First-principles data

At the DFT (r2SCAN) level, Ba1 C2 Cs3 F3 O6 Pb2 Po1 [P3m1] shows a V/N of 22.3 A^3/atom.

At the r2SCAN+rVV10 level, CoV2S6 [C2/m] shows a V/N of 17.1 A^3/atom.

According to DFT (r2SCAN), Al3 Si1 Sr2 [R-3m] has a V/N of 22.4 A^3/atom.

According to DFT-PBEsol, Al6 N5 P1 [P31m] (-2.4% biaxial strain parallel to (0001)) has a V/N of 11.3 A^3/atom.

At the DFT (r2SCAN) level, As4 Ni1 Pd3 Ti1 Zr2 [Pm] shows a V/N of 17.2 A^3/atom.

At the HSE06+D3(BJ) level, Se2 Te1 [C2/m] (uniaxial strain ε = +2% along [001]) shows a V/N of 25.7 A^3/atom.

At the hybrid DFT (HSE06) level, ZrRu4Ga3 [P4/mmm] shows a V/N of 14.3 A^3/atom.

According to DFT (r2SCAN), Hf15NbO32 [P1] has a V/N of 11.5 A^3/atom.

At the DFT (r2SCAN) level, Gd2 O9 W2 [Cmcm] shows a V/N of 12.6 A^3/atom.

According to DFT (r2SCAN), Cd2SnMgO4 [Imm2] has a V/N of 17.0 A^3/atom.

At the DFT (r2SCAN) level, wurtzite CdTe [P6_3mc] shows a V/N of 35.3 A^3/atom. In experiments on CdTe (F-43m), the volume is 34.01 Å³/atom (diffraction).

At the DFT (r2SCAN) level, B1 Cr1 Zr1 [P4/nmm] shows a V/N of 12.8 A^3/atom.

According to LDA+U, Cm3CdO4 [R-3m] has a V/N of 14.6 A^3/atom.

According to r2SCAN+rVV10, K3NdAc2Se6 [C2/m] has a V/N of 32.8 A^3/atom.

According to DFT-PBEsol, In1 Pt2 U1 [I4/mmm] (+3% biaxial strain parallel to (001)) has a V/N of 19.6 A^3/atom.

At the PET-OMat-S+D3(BJ) (machine-learned potential) level, C5H5Cl3Ti [P2_1/m] (external pressure of 1.5 GPa) shows a V/N of 12.6 A^3/atom. As measured, C5H5Cl3Ti (P21/m) at ambient pressure has a volume of 14.71 Å³/atom (296 K, diffraction).